Calculated properties

r2SCAN+rVV10 run on monoclinic Y4GaGeTe2 (P2/m, monoclinic) finished: plasma frequency = 2.42 eV, rms Fermi velocity = 3.42 ×10⁵ m/s, resistivity times mean free path = 31.1 ×10⁻¹⁶ Ω m², lowest plasma frequency = 1.64 eV, highest plasma frequency = 2.76 eV, resistivity times mean free path along best axis = 24.7 ×10⁻¹⁶ Ω m²
r2SCAN+rVV10 run on leiteite (zinc metaarsenite), (001) facet, O-terminated, with As2O beneath, from the bulk band edges finished: surface electron affinity = 2.2 eV
r2SCAN meta-GGA run on rhombohedral KBa3TaO6 (R-3c, rhombohedral) finished: mean Bader charge (K) = 0.79 e, mean Bader charge (Ba) = 1.55 e, mean Bader charge (Ta) = 2.91 e, mean Bader charge (O) = -1.39 e
r2SCAN+rVV10 run on Ba2CeS4 (Pbam) finished: band centre from the valence band top (filled shells, S 3p) = -1.10 eV
MACE-MPA-0+D3(BJ) (machine-learned potential) run on monoclinic SrCaBi4O8 (Cm, monoclinic) finished: volume = 18 Å³ per atom
r2SCAN meta-GGA run on tetragonal VAgSb (P4/nmm, tetragonal) finished: states at the Fermi level per eV per atom of its element (V 3d) = 0.67, states at the Fermi level per eV per atom of its element (Ag 4d) = 0.038, states at the Fermi level per eV per atom of its element (Sb 5s) = 0.055, states at the Fermi level per eV per atom of its element (Sb 5p) = 0.30
r2SCAN + spin-orbit coupling run on monoclinic Au3GeP7 (P21/m, monoclinic) (remark: The undoped crystal's own electrons and holes change the coefficient by 10 μV/K or more up to 10²⁰ per cm³ at 300 K, up to 10²¹ at 600 K and up to 10²¹ at 900 K, and the second set's often at heavier doping and lower temperature too. Those values hang on the overlap, and on giving electrons and holes the same relaxation time. r2SCAN can close a real gap. HSE06 gives these bands no gap) finished: undoped Seebeck coefficient (300 K) = 10 μV/K, undoped Seebeck coefficient (600 K) = 8 μV/K, undoped Seebeck coefficient (900 K) = 4 μV/K
PBEsol+SOC run on hexagonal magnesium carbodiimide (MgCN2) (P63/mmc, hexagonal), gold-on-magnesium substitution, on 1 of 18 sublattice sites finished: net spin moment of the cell = 0.987 μB, largest spin moment on one atom = 0.377 μB, largest orbital moment on one atom, in size = 0.148 μB
r2SCAN meta-GGA run on Hf3Ta2Si3B (P63/mcm) finished: density = 11.65 g/cm³, cohesive energy = 6.97 eV/atom, states at Fermi level = 0.256 per eV per atom
BLYP run on MnP-type rhodium monogermanide finished: volume = 17 Å³ per atom [experimental value: volume = 15.01 Å³/atom (diffraction)]
r2SCAN+U+rVV10 run on monoclinic Tl3MoCl7 (Cm, monoclinic) finished: distance to the next valence band of its spin = 0.08 eV
r2SCAN meta-GGA run on monoclinic aluminium sulphide (Al2S3) (C2/m, monoclinic) finished: energy above hull = 54 meV/atom, cohesive energy = 4.40 eV/atom, density = 2.77 g/cm³ [experimental value: Al2S3 (P61): cohesive energy = 4.59 eV per atom (heats of formation); Al2S3 (wurtzite, P63mc): density = 2.55 g/cm³]